Ba3LuB3O9 (P63cm, 96 atoms per cell, diffraction) by measurement -> cell volume 1328 Å³, or 13.83 Å³ per atom
Sr2FeMoO6 (I4/m, 20 atoms per cell, 295 K, powder XRD) by measurement -> cell volume 246.3 Å³, or 12.31 Å³ per atom
TaSi2 (P6222, 9 atoms per cell) by measurement -> cell volume 130.2 Å³, or 14.46 Å³ per atom
UOs2 (MgCu2 type, Fd-3m, Z = 8) by measurement -> cell volume 421.4 Å³, or 17.56 Å³ per atom
Sb2S2O9 (P41212, Z = 4, diffraction) by measurement -> cell volume 740 Å³, or 14.23 Å³ per atom
TiTe2 (P-3m1, Z = 1, diffraction) by measurement -> cell volume 80.11 Å³, or 26.70 Å³ per atom
PuPd3 (cubic AuCu3 type, Pm-3m, 4 atoms per cell) by measurement -> cell volume 69.17 Å³, or 17.29 Å³ per atom
BeH8N2F4 (Pna21, Z = 8, diffraction) by measurement -> cell volume 935.7 Å³, or 7.80 Å³ per atom
K2Na2Gd4Nb2O13 (C2/c, 92 atoms per cell, 294 K, diffraction) by measurement -> cell volume 1356 Å³, or 14.74 Å³ per atom
NiAsS (cubic, same type as NiSbS, P213, 12 atoms per cell) by measurement -> cell volume 184.3 Å³, or 15.36 Å³ per atom
MoB2 (hexagonal, P6/mmm, Z = 1) by measurement -> cell volume 24.16 Å³, or 8.05 Å³ per atom
W (Im-3m, 2 atoms per cell, diffraction) by measurement -> cell volume 31.4 Å³, or 15.70 Å³ per atom
Dy2Ni3Si5 (Ibam, 40 atoms per cell, polycrystal, 15 K, neutron powder diffraction just above the Néel point) by measurement -> cell volume 591.5 Å³, or 14.79 Å³ per atom
Ba3Y2Cu2PtO10 (C2/m, 36 atoms per cell, diffraction) by measurement -> cell volume 517.7 Å³, or 14.38 Å³ per atom
MgO (Fm-3m, Z = 4, 77 K, diffraction) by measurement -> cell volume 74.25 Å³, or 9.28 Å³ per atom
InSe (γ, R3m, hexagonal axes, 12 atoms per cell, single crystal) by measurement -> cell volume 346.2 Å³, or 28.85 Å³ per atom
ErCoH8C6N6O4 (Cmcm, 104 atoms per cell, 300 K, diffraction) by measurement -> cell volume 1241 Å³, or 11.93 Å³ per atom
As2O3 (cubic, Fd-3m, 80 atoms per cell) by measurement -> cell volume 1357 Å³, or 16.96 Å³ per atom
Ho6WO12 (R-3, hexagonal axes, Z = 3, diffraction) by measurement -> cell volume 768.1 Å³, or 13.48 Å³ per atom
CuAlCl4 (P-42c, 12 atoms per cell, single crystal, single-crystal X-ray diffraction) by measurement -> cell volume 299.4 Å³, or 24.95 Å³ per atom
MnSb (NiAs type, P63/mmc, 4 atoms per cell) by measurement -> cell volume 86.21 Å³, or 21.55 Å³ per atom
CaAu2Ge2 (ThCr2Si2 type, I4/mmm, Z = 2, X-ray diffraction) by measurement -> cell volume 200.8 Å³, or 20.08 Å³ per atom
Sm3Fe5O12 (garnet, Ia-3d, Z = 8) by measurement -> cell volume 1967 Å³, or 12.29 Å³ per atom
SnCSNF (Pnma, 20 atoms per cell, single crystal, 100 K, single-crystal X-ray diffraction) by measurement -> cell volume 390.4 Å³, or 19.52 Å³ per atom